First-principles data

## Sr6Mn3O11 [Immm]
r2SCAN+U results
largest local moment: 3.15 Bohr magnetons
J_s: 0.00 T
energy of the lowest non-ferromagnetic order relative to the ferromagnetic state: -50 meV per magnetic atom

## NaScSi2O6 [C2/c]
r2SCAN results
ε_s: 8.1

## Ruddlesden-Popper Sr3Fe2O6, (110) plane strained biaxially by -1.2%
rigid-ion Morse (force field) results
energy difference ΔE with respect to the unstrained lattice: 3.177 meV per atom
⟨σ_∥⟩ (tension positive): -3.104 GPa

## ZrCuSiAs-type LaMnAsO [P4/nmm]
r2SCAN+rVV10 results
largest local moment: 3.88 Bohr magnetons
J_s: 0.00 T
energy of the lowest non-ferromagnetic order relative to the ferromagnetic state: -486 meV per magnetic atom
measured: ordered moment 3.34 μB (tetragonal, powder, for Mn, 2 K, neutron diffraction)

## CeHf3N4 [R-3m]
r2SCAN results
crystal density: 12.12 g cm⁻³
decomposition energy (negative if stable): 2 meV per atom
cohesion energy: 7.17 eV atom⁻¹
density of states at the Fermi level: 0.39 per eV per atom

## galena (PbS) [Fm-3m]
LDA results
compression modulus: 65 GPa
measured: bulk modulus 51 GPa (alpha, rock salt (B1), angle-dispersive powder XRD in DAC)

## OsBe2B2 [Pa-3]
PBE results
enthalpy of formation: 0.27 eV atom⁻¹

## MnZr2N3 [Immm]
r2SCAN results
compression modulus: 249 GPa

## ThSbN [I4/mmm]
r2SCAN results
crystal density: 8.62 g cm⁻³
decomposition energy (negative if stable): 0 meV per atom
cohesion energy: 5.89 eV atom⁻¹
density of states at the Fermi level: 0.18 per eV per atom

## KSrHg2 [P4/mmm]
r2SCAN results
computed E_gap: 0.00 eV

## Li7VN4 [P42/nmc]
the RPA on formation and cohesion (on PBEsol's orbitals) results
E_f (RPA): -0.81 eV atom⁻¹
cohesive energy in the random-phase approximation: 3.69 eV atom⁻¹

## C6H2O2Cl2 [P21/c]
r2SCAN+D4 results
enthalpy of formation: -0.22 eV atom⁻¹